Calculated properties

When interstitial H in antiperovskite Ca3BiN (space group Pm-3m) (in the growth that favours it most) is calculated with r²SCAN with HSE06 band edges (remark: further charges may be stable), the ΔEf(q = +1) with the Fermi energy at the VBM is 0.12 eV and the ΔEf(q = -1) with the Fermi energy at the VBM is 2.12 eV.

We ran DFT-r2SCAN on Fr2KCmF6 (space group I4/m) and found that its electron DOS mass mde is 0.27 m_0, its effective conduction band density of states (300 K) is 3.4e+18 cm^-3, its energy difference from the first conduction band to the next with the same spin is 1.79 eV, its energy offset to the CBM of the other spin channel is 0.12 eV, its m*_DOS,h is 34 m_0 and its effective density of states at the valence band edge at 300 K is 5.1e+21 cm^-3.

When Ag2TeCl6 (space group R-3) is calculated with r²SCAN+rVV10, the mh* (ab plane) is 2.4 m_0 and the c-axis hole effective mass is 3.8 m_0.

When ordered InAs0.5P0.5 (space group P-4m2) is calculated with DFT-r2SCAN, the a-axis lattice thermal conductivity at 300 K (r2SCAN, phonon BTE) is 42.38 W m-1 K-1, the r2SCAN lattice thermal conductivity κL in the b direction at 300 K from the phonon Boltzmann equation is 42.38 W m-1 K-1, the κL along c at 300 K (r2SCAN-BTE) is 39.88 W m-1 K-1, the phonon mean-free-path at a normalised accumulated thermal conductivity of 0.5 at 300 K (Peierls–Boltzmann equation, r²SCAN) is 1146.1 nm, the r2SCAN-BTE orientationally averaged lattice thermal conductivity at 300 K in the isotopically pure limit is 41.66 W m-1 K-1 and the τ_4ph⁻¹/τ_tot⁻¹ for heat-carrying modes (r2SCAN-BTE, T = 300 K) is 29.9 %.

We ran r²SCAN+U on Cr2Ti5O13 (space group P-1) and found that its linear pressure coefficient of Eg is -9.7 meV/GPa, its theoretical bandgap volume deformation potential αV is 1.96 eV, its theoretical hydrostatic deformation potential of the lowest direct gap (dE/d ln V) is 1.36 eV, its fractional change in magnetic moment per fractional change in volume is 0.22 and its bulk modulus (K) is 202 GPa.

We ran DFT-r2SCAN on chalcopyrite CdGeP2 (space group I-42d) and found that its average volume per atom is 22.5 Å³/atom. In the lab, it shows a volume of 22.15 Å³/atom (diffraction).

We ran DFT-r2SCAN on TiRhAs (space group Pnma) and found that its orbital-resolved DOS at EF for Ti 3d (eV⁻¹ per Ti atom) is 0.23, its orbital-resolved DOS at EF for Rh 4d (eV⁻¹ per Rh atom) is 0.13, its orbital-resolved DOS at EF for As 4s (eV⁻¹ per As atom) is 0.001 and its orbital-resolved DOS at EF for As 4p (eV⁻¹ per As atom) is 0.031.

When a V_Fe^{0} center in filled skutterudite YFe4P12 (in the iron-rich limit) is calculated with DFT-r2SCAN, the E_form is 3.27 eV.

When BaCuSi2P3 (space group P21/m) is calculated with HSE06 with spin–orbit coupling, the undoped Seebeck coefficient along the best-conducting direction at 600 K is -270 uV/K, the undoped Seebeck coefficient along the best-conducting direction at 900 K is -187 uV/K, the Seebeck coefficient S of the undoped material at 600 K along the axis of second-highest conductivity is -125 uV/K, the Seebeck coefficient S of the undoped material at 900 K along the axis of second-highest conductivity is -88 uV/K and the intrinsic Seebeck coefficient along the least conductive principal axis at 900 K is -184 uV/K.

We ran r²SCAN+rVV10 with HSE06 band edges on a cubic MgS (100)/hexagonal LaBr3 (10-11) heterostructure and found that its VBO (MgS relative to LaBr3) is 1.38 eV and its CBO (MgS relative to LaBr3) is 0.809 eV.

We ran MS-PBEl on Ba2Pt3CuSn4 (space group P-4m2) (under an applied pressure of 1.5 GPa) and found that its electronic DOS in a window of about ±0.2 eV centered on the Fermi energy is 0.482 states/eV per atom.

When CaMo6Se8 (space group R-3) is calculated with DFT-r2SCAN, the ε″ (interband, 0.5 eV) is 10, the ε″ (interband, 0.75 eV) is 8.7, the ε″ (interband, 1 eV) is 4.9, the ε″ (interband, 1.25 eV) is 3.4, the ε″ (interband, 1.5 eV) is 2.4 and the ε″ (interband, 2 eV) is 5.2.